First-principles data

At the r²SCAN+rVV10 level, La6InSb2Te3 (C2/m) shows an elastic stiffness C46 of -10.3 GPa. According to r²SCAN, Sc2MoAg (P4/mmm) has a spectral extent of optical hyperbolicity of 0.00 eV and an average interband contribution to Im(ε) in the 800–2500 nm range of 38. At the r²SCAN+rVV10 level, Bi₂GaSnTe₆ (P3m1) shows a net magnetization of 0.00 μ_B/atom. At the r²SCAN with spin–orbit coupling level, negative charge carriers (e⁻) in Cu₂MgO₄ (I4₁/a) (remark: The undoped crystal's own electrons and holes change the coefficient by 10 μV/K or more up to 10¹⁹ per cm³ at 900 K, and the second set's often at heavier doping and lower temperature too. Those values hang on the gap, and on giving electrons and holes the same relaxation time. r2SCAN usually makes a gap too narrow) shows a Seebeck coefficient at room temperature and a carrier concentration of 1e+18 cm⁻³ of -592 μV/K, a Seebeck coefficient at room temperature and a carrier concentration of 1e+19 cm⁻³ of -394 μV/K, a Seebeck coefficient at room temperature and a carrier concentration of 1e+20 cm⁻³ of -202 μV/K and a Seebeck coefficient at room temperature and a carrier concentration of 1e+21 cm⁻³ of -58 μV/K. At the r²SCAN level, Cu6AlO8Cl (R-3m) shows an average Cu Bader charge of 1.22 e, an average Al Bader charge of 2.57 e, an average Cl Bader charge of -0.76 e and an average O Bader charge of -1.14 e. At the r²SCAN level, Sr₃Pd₃Ga₈ (C2/m) shows an electronic DOS at the Fermi energy of 0.31 per eV per atom. According to r²SCAN with spin–orbit coupling, negative charge carriers (e⁻) in LaF₃ (P6₃/mmc) (remark: The electrons are so heavy that they may hop rather than move in bands, which the calculation assumes) has a Seebeck coefficient at room temperature and a carrier concentration of 1e+18 cm⁻³ of -861 μV/K, a Seebeck coefficient at room temperature and a carrier concentration of 1e+19 cm⁻³ of -662 μV/K, a Seebeck coefficient at room temperature and a carrier concentration of 1e+20 cm⁻³ of -464 μV/K and a Seebeck coefficient at room temperature and a carrier concentration of 1e+21 cm⁻³ of -267 μV/K. According to MACE-MPA-0 (machine-learned potential), Y₂RuCo₃ (R3̄m) (lattice fixed to that of Sc₂RuCo₃) has a minimum optical phonon frequency ω_min at the Γ point (imaginary modes negative) of 110.0 cm-1. According to r²SCAN, BaMgAu₂ (R3̄m) has a calculated band-gap energy of 0.00 eV. At the r²SCAN+U level, Ca₃ZnMnO₆ (R3̄c) shows a 298 K rms displacement ⟨u_c²⟩^(1/2) of oxygen atoms of 0.080 Å and a square root of the mean-square displacement (MSD) of O along an axis normal to c at 298 K of 0.084 Å. At the r²SCAN level, La₂Pt₃Sn (P6₃/mmc) shows a perceptual lightness L* of 75, a CIELAB red-green coordinate a* of 6, a b* coordinate in CIELAB colour space of -4 and a CIELAB chroma C* of 7. At the r²SCAN level, Hf₂S (P3̄m1) shows an incompressibility of 142 GPa. At the PBE0 level, the Mg_Si-Fᵢ associate in quartz (SiO₂) (P3₂21) (remark: Mg_Si–F_i(-3) may not be converged; Mg_Si–F_i can rearrange into a lower defect; F_i can rearrange into a lower defect) shows an association energy (positive = bound) for Mg_Si²⁻ + Fᵢ⁻ -> (Mg_Si-Fᵢ)³⁻ of -1.22 eV. According to r²SCAN with HSE06 band edges, the point defect Mn_Si in BaSi₆ON₈ (Imm2) (crystallographic site 8e, x/a = 0.2, y/b = 0.34, z/c = 0.97) has a zero-phonon line (ZPL) for hole capture at q = -2 of 3.13 eV, an E_rel (h⁺ capture at q = -2) of 0.99 eV, an average phonon energy for hole capture in charge state -2 of 72 meV, a Huang–Rhys factor S (lower bound, hole capture, q = -2) of 13.8, a classical NMP hole-capture barrier (initial charge state -2) of 1.14 eV and a peak emission energy Eem for hole capture at charge -2 (if radiative) of 2.13 eV. According to r²SCAN, Sc₃ZrCo₄ (P4/mmm) has a real permittivity ε′ at 633 nm of 9.4 and a dielectric loss factor ε″ at 633 nm wavelength of 17. Experiment gives unstrained GaTe (C2/m) a volume of 29.94 Å³/atom (diffraction). According to HSE, rock salt GaTe (Fm3̄m) (uniaxially strained by +1.5% along [001]) has a volume per atom of 25.0 Å3/atom.